DFT results

r2SCAN+rVV10 gives R-3m PtCoO2(0001) on R-3m Bi2Te2Se(0001) (remark: this method failed a lab check: work of separation) a work of separation of 2.42 J/m².
r2SCAN meta-GGA predicts that HgMgS2 [I-42d] has a nearest neighbours (Mg–S) of 2.45 Å and a nearest neighbours (Hg–S) of 2.57 Å.
r2SCAN+rVV10 gives C12H12CuN2O6 [Cc] a largest spin moment within a sphere of 0.66 μB, a mean spin splitting in the top 1 eV of filled states of 0.001 eV, a mean spin splitting in the bottom 1 eV of empty states of 0.00 eV and a best other order less best altermagnet of 0.0 meV per magnetic atom.
r2SCAN+SOC gives hole transport in As3Cd2SbSn2 [C2] (remark: The undoped crystal's own electrons and holes change the coefficient by 10 μV/K or more up to 10¹⁹ per cm³ at 300 K, up to 10¹⁹ at 600 K and up to 10²⁰ at 900 K, and the second set's often at heavier doping and lower temperature too. Those values, of which some even have their sign reversed, hang on the gap, and on giving electrons and holes the same relaxation time. r2SCAN usually makes a gap too narrow. HSE06 gives these bands a gap of 0.11 eV) a Seebeck coefficient at 900 K (doping 1e+18 per cm³) of -48 μV/K, a Seebeck coefficient at 900 K (doping 1e+19 per cm³) of 37 μV/K, a Seebeck coefficient at 900 K (doping 1e+20 per cm³) of 207 μV/K and a Seebeck coefficient at 900 K (doping 1e+21 per cm³) of 98 μV/K.
r2SCAN meta-GGA predicts that the (110) surface of NaAlO2 [Pna21] (ending in NaO over Na, from the bulk band edges) has a surface ionization energy of 5.85 eV.
r2SCAN meta-GGA predicts that SrCo2B2 [I4/mmm] has a nearest neighbours (Co–B) of 1.95 Å and a nearest neighbours (Sr–B) of 3.16 Å.
r2SCAN meta-GGA gives Cu2Ga4Zr3 [C2/m] a formation energy of -0.56 eV per atom.
r2SCAN+rVV10 gives Cl8In2NpPb [P2/m] a volume of 31.2 Å³ per atom.
vdW-DF-cx predicts that CSe2 [P42/mnm] (remark: doubtful) has a mean electron effective mass of 1.00 electron masses.
r2SCAN meta-GGA predicts that CuZr3 [Imm2] has a states at the Fermi level per eV per atom of its element (Zr 4d) of 0.89 and a states at the Fermi level per eV per atom of its element (Cu 3d) of 0.11.
r2SCAN+SOC predicts that AsCa2Cu2Sb [P-6m2] ((10-10) plane strained biaxially by -1.2%) has a density of states within about 0.2 eV of the Fermi level of 0.143 states/eV per atom, an energy relative to the unstrained cell of 2.482 meV/atom and a mean in-plane stress, positive in tension of -1.556 GPa.
DD-RSH-CAM predicts that RbAg3Te2 [P-3m1] has a calculated band gap of 3.11 eV.
r2SCAN meta-GGA predicts that FER-type zeolite O2Si [Immm] has a volume of 18.8 Å³ per atom. Experiment gives O2Si (P3121) a volume of 12.58 Å³/atom (diffraction).
r2SCAN meta-GGA predicts that AsBa2Fe4P3 [Amm2] has a log moment slope with log volume of 0.78 and a hydrostatic bulk modulus of 62.5 GPa.
r2SCAN with HSE06 band edges gives a N_i center in gamma-Ge3N4 (host decomposition products as atomic reservoirs) (remark: further charges may be stable) a formation energy with Fermi level in mid gap of 5.40 eV.
MACE-MPA-0 (machine-learned potential) predicts that Mg2O5Zn3 [R3m] has a lowest optical phonon at the zone centre (negative if imaginary) of 63.74 cm⁻¹.
r2SCAN meta-GGA predicts that B16Co5(100) [Pmma] (non-spin-polarized) has a surface energy of 2.29 J/m².
Meep, on r2SCAN predicts that O4RuTa [I41md] has a wire-grid extinction ratio at 248 nm of 15.9 dB and a wire-grid transmittance at 248 nm of 57 %.
r2SCAN meta-GGA gives Cu2In3PdSc3 [P-62m] a colour CIELAB (L*) of 79, a colour CIELAB (a*) of -5, a colour CIELAB (b*) of 14 and a colour CIELAB (C*) of 15.
rev-vdW-DF2 predicts that Hf2S5SeSn [P3m1] has a volume of 22.8 Å³ per atom.
r2SCAN meta-GGA gives AgMo2Pd6 [P-6m2] a states at the Fermi level of 0.76 per eV per atom.
r2SCAN+rVV10 gives In2Te5 [I4/m] a highest phonon frequency of 197 cm-1, a mean phonon frequency of 100 cm-1, a Debye temperature of the mean phonon frequency of 192 K, a widest phonon gap of 8 cm-1, a zero point energy of 18.6 meV/atom and an isochoric specific heat at 298 K of 0.197 J/(g K).
DFT (PBEsol) gives a neutral Cu_i center in BaGa4O8Sr [P-31m] (vs. pure elements, 42 atoms/cell) a formation energy of 3.33 eV.
HSE06 hybrid DFT gives Rb6HgO2 [P-31m] a calculated band gap with spin-orbit coupling of 0.00 eV.